Computed values

Calculations on SnO, doped with 10^19.63 cm⁻³ Na, grown at 200 °C with anion share 1 with VASP (PBEsol with hybrid band edges) yield a log10 of the holes per cm³ of 19.51 and a log10 of the compensating charge per cm³ of 13.43.
Experiment gives unstrained Rb (Im-3m) a plasma energy of 3.65 eV (from optical plasma edge, core polarisation neglected). Calculations on body-centered cubic Rb ((111) plane strained biaxially by +2.4%) with vdW-DF-cx yield a density of states within about 0.2 eV of the Fermi level of 0.754 states/eV per atom, a mean Fermi velocity of 8.166 10⁵ m/s, a Drude plasma energy (mean over directions) of 4.335 eV, a Drude plasma energy (in the basal plane) of 4.335 eV, a Drude plasma energy (along c) of 4.335 eV and a resistivity times mean free path, ρλ (mean over directions) of 22.29 10⁻¹⁶ Ω m².
Calculations on TlCuSe [#129] with r2SCAN+rVV10 yield a density of 8.61 g/cm³, an energy above competing phases of 26 meV/atom and a cohesive energy of 3.35 eV/atom.
With r²SCAN, we obtain for Gd$_3$Pt$_5$Se [#139] a largest atomic moment of 7.03 μB, a magnetisation of 1.37 T, a size of the spin polarisation at Fermi level of 3 % and a lead of parallel spins over the best other order of -4 meV per magnetic atom.
With r²SCAN, we obtain for W$_2$AlB$_6$ [#166] a formation energy of -0.22 eV per atom.
With r2SCAN+rVV10, we obtain for Li$_3$B$_4$ [#166] a net magnetic moment of 0.00 μB per atom.
Calculations on a sheet of Sb2Se2Te [R3m] (2 layers) with PET-MAD-S 1.6+D3(BJ) (machine-learned potential) yield a cleavage energy of 0.38 J/m².
With PBE, we obtain for WMoIrAg [#25] a calculated band gap of 0.00 eV.
Calculations on K$_2$NaBN$_2$ [#12] with HSE06 yield a formation energy of -0.45 eV per atom.
Calculations on C-type AlP3O9 [Cc] (compare: mixture) with LDA against the same mixture yield an energy in LDA above the mixture of its competing phases of -103 meV per atom.
Experiment gives CuZn (Pm-3m) a volume of 12.77 Å³/atom (diffraction). Calculations on beta-brass (CuZn) with LDA yield a volume of 11.7 Å³ per atom.
Calculations on ScNi$_4$P$_2$ [#136] with PBEsol yield a formation energy of -0.91 eV per atom.
With r2SCAN, of the electrons alone, at long wavelengths, we obtain for orthorhombic Li2AuAlAs2 [No. 72] a birefringence of 1.249 and a refractive index of 3.600.
Calculations on Ca$_2$Pd$_3$Ge$_4$ [#63] with a learned potential, quasi-harmonic to first order, on a structure that the potential relaxed and DFT didn't yield a mean linear thermal expansion at 300 K by a learned potential of 14.6 10⁻⁶/K, a mean Grüneisen parameter at 300 K by a learned potential of 1.82, a thermal pressure coefficient at 300 K by a learned potential of 3.77 MPa/K, a thermal expansion along a at 300 K by a learned potential of 26.8 10⁻⁶/K, a thermal expansion along b at 300 K by a learned potential of -9.7 10⁻⁶/K and a thermal expansion along c at 300 K by a learned potential of 26.6 10⁻⁶/K.
Calculations on RbTaO$_2$Cl$_2$ [#123] (gap: HSE06, wavelength: 589, thickness: 500) with r2SCAN+rVV10 with independent particles and HSE06's gap, where absorption reaches 1 per μm (remark: by direct transitions alone, 1.10 eV above the indirect gap) yield a photon energy at which absorption reaches 1 per μm of 4.52 eV.
With LAK, we obtain for BaMgZnP$_2$ [#156] a density of 3.97 g/cm³ and an energy above competing phases of 6 meV/atom.
Calculations on LuAuOSe [#67] with HSE06 yield a calculated least direct gap of 0.96 eV.
With GLLB-SC, we obtain for antifluorite Li2Te [Fm-3m] (-1.2% uniaxial strain along [111]) a hole mass (harmonic mean over directions) of 0.522 m_e.
With r²SCAN, we obtain for Na$_2$PdAs$_2$ [#63] a density of 4.40 g/cm³ and a cohesive energy of 2.93 eV/atom.
Calculations on ordered Zr$_{0.5}$Ti$_{0.5}$N [#123] with r²SCAN yield a density of states within about 0.4 eV of the Fermi level of 0.413 states/eV per atom.
In experiments on TiF4 (amorphous), the formation enthalpy is -1649.3 kJ/mol (298 K). Calculations on TiF$_4$ [#59] with r2SCAN+rVV10 yield a formation energy of -3.64 eV per atom.
Experiment gives Hg(SCN)2 (C2/m) a highest zone-centre phonon of 2112 cm⁻¹ (Raman spectroscopy). Calculations on Hg(SCN)2 [C2/m] with r2SCAN+rVV10 (remark: without LO-TO splitting) yield a highest zone-center phonon frequency of 2133 cm⁻¹.
Calculations on ordered Sc$_{0.5}$Al$_{0.5}$N [#156] with PET-MAD-S 1.6 (machine-learned potential) yield a lowest optical phonon at the zone centre (negative if imaginary) of 208.3 cm⁻¹, a mean lattice thermal conductivity at 300 K of 67.12 W/(m K), a lattice thermal conductivity across the c axis at 300 K of 71.57 W/(m K), a lattice thermal conductivity along the c axis at 300 K of 58.23 W/(m K) and a mean lattice thermal conductivity at 300 K with a single isotope of each element of 67.16 W/(m K).
Calculations on Mn$_5$Rh$_7$Te$_2$ [#166] with r²SCAN yield a formation energy of -0.39 eV per atom.